compound; space group; system; experimental value; functional; remark; result
CrAlSbO6; P42nm; -; -; r²SCAN+U; -; volume 9.9 Å³/atom
MgSc2Y; Immm; -; -; r2SCAN meta-GGA; -; "field gradient Vzz (Y) -3.64 ×10²¹ V/m²; field gradient's asymmetry (Y) 0.72; field gradient Vzz (Sc) 1.23 ×10²¹ V/m²; field gradient's asymmetry (Sc) 0.70; quadrupole coupling size (Sc) 6.54 MHz; highest NQR line (Sc) 1.33 MHz"
C-type Y2O3; -; Si_Y–N_O pair; -; HSE06 hybrid DFT; some electrons of Si_Y(-2) may be the host's own; binding energy (positive if they attract) (Fermi level at the conduction band's bottom) 0.33 eV
Tm4Te4O26S4; P-1; -; -; r2SCAN meta-GGA; 4f levels left out; "energy above hull 0.0 meV/atom; density 5.16 g/cm³; formation energy with spin-orbit coupling -2.120 eV/atom"
alpha-quartz SiO2; P3221; As on Si's site next to Mg on Si's site; -; HSE06 hybrid DFT; "As_Si–Mg_Si(-3) has rearranged away from the named sites; the host may rearrange around As_Si–Mg_Si(-3); As_Si–Mg_Si(-3) may not be converged; shallow levels aren't counted"; lowest stable charge -3 e
Tc2MnHgO8; P-3m1; -; -; r²SCAN+U+rVV10; -; "energy above hull 55 meV/atom; density 4.38 g/cm³; formation energy with spin-orbit coupling -1.481 eV/atom"
Ti3MgLa2Ca2O12; P1; -; -; r2SCAN meta-GGA; -; "electronic permittivity 5.08; ionic permittivity 108; refractive index 2.25; birefringence 0.036; reflectance below the gap 0.148; electronic polarisability 32.3 Å³ per formula unit"
Péligot's salt (CrKO3Cl); -; -; density 2.497 g/cm³ (312 K); r2SCAN meta-GGA; -; "energy above hull 9 meV/atom; cohesive energy 4.23 eV/atom; density 2.55 g/cm³"
La2SbO; P4/nmm; -; -; r²SCAN+rVV10; -; "quadrupole coupling size (O) 0.452 MHz; highest NQR line (O) 0.136 MHz"
BeBr2; Ibam; -; a = 5.569, b = 10.405, c = 5.543 Å (diffraction, on the paper's own axes); MS2; -; "lattice constant a 5.971 Å; lattice constant b 10.944 Å; lattice constant c 5.586 Å"
Cu2BaO3; Pnma; -; -; r²SCAN+U; -; volume 13.8 Å³/atom
BeAg2GeSe4; I-4; V_Se defect; -; r²SCAN with HSE06 band edges; -; "transition level above valence band (+2/+1) 0.21 eV; transition level below conduction band (+2/+1) 1.48 eV; transition level above valence band (+1/0) 0.39 eV; transition level below conduction band (+1/0) 1.30 eV; transition level above valence band (0/-2) 1.47 eV; transition level below conduction band (0/-2) 0.23 eV"
Ir2Te2BrCl; Pmm2; -; -; HSE06 hybrid DFT; -; computed band gap 0.24 eV
GaCu2Mg; Fm-3m; -; -; PET-OMAD-S (machine-learned potential); -; bulk modulus 93 GPa
SrPdPtAl5; Imm2; -; -; r2SCAN meta-GGA; -; "width of hyperbolic range 0.00 eV; mean interband ε2 from 800 to 2500 nm 35"
famatinite Cu3SbS4; I-42m; Ni substituting for Cu (site 1 of 2), 1 in 12; -; PBEsol+DMFT; -; "largest lasting moment of a d shell in the paramagnet 0.493 μB; largest instantaneous moment of a d shell 1.065 μB"
Sn4Ga3AlS4; Pm; at a pressure of 1.5 GPa; -; HSE06 hybrid DFT; doubtful: the cells may differ in a second way, such as a distortion that only some of them made, so their differences needn't come from the stated change; density of states within about 0.4 eV of the Fermi level 0.257 states/eV per atom
CdS; P63mc; -; -; r²SCAN+rVV10 and r²SCAN; signs depend on the cell's orientation; "piezoelectric strain coefficient (d15) -15.1 pC/N; piezoelectric strain coefficient (d31) -4.8 pC/N; piezoelectric strain coefficient (d33) 9.6 pC/N"
NiZnLiF6; P42nm; -; -; HSE06 hybrid DFT; -; sizes of the largest moments within atomic spheres (Ni) 0.85 μB
Pb2TiO5; Immm; -; -; r²SCAN+rVV10; -; volume 12.8 Å³/atom
C6H16F4N2Si; P21; -; volume 8.25 Å³/atom (120 K, diffraction); r²SCAN+rVV10; -; volume 7.8 Å³/atom
LaNiRhGe2; P4/nmm; -; -; r2SCAN meta-GGA; -; "field gradient Vzz (La) 0.19 ×10²¹ V/m²; field gradient's asymmetry (La) 0.00; quadrupole coupling size (La) 0.955 MHz; highest NQR line (La) 0.205 MHz; field gradient Vzz (Ni) -1.62 ×10²¹ V/m²; field gradient's asymmetry (Ni) 0.00"
YNaO2; C2/c; -; -; HSE06 hybrid DFT; -; "computed least direct gap 5.96 eV; computed band gap with spin-orbit coupling 5.95 eV"
P6/mmm YSi2(11-20) on P-3m1 TiS2(0001); -; -; -; r²SCAN+rVV10 with HSE06 band edges; this method failed a lab check: a barrier's change between two metals on one substrate; "electron barrier 0.24 eV; hole barrier 0.37 eV"